rhombohedral Ti₂Se₃ [#167] by DFT-PBEsol (remark: without LO-TO splitting) → ω_max(Γ) 310 1/cm
rock-salt silver chloride [#225], -1.6% uniaxial deformation along [111] by DFT-PBEsol (remark: without LO-TO splitting) → ω_max(Γ) 119 1/cm [experiment: unstrained AgCl (Fm-3m): highest zone-centre phonon 119 cm⁻¹ (25 K, far-infrared reflection)]
tetragonal GaFeY [#129] by MACE-MPA-0 (machine-learned potential) (remark: without LO-TO splitting) → ω_max(Γ) 220 1/cm
HfZr2SiO8 [P-42m], on the lattice of HfZr2TiO8 by DFT (r2SCAN) (remark: without LO-TO splitting) → ω_max(Γ) 801 1/cm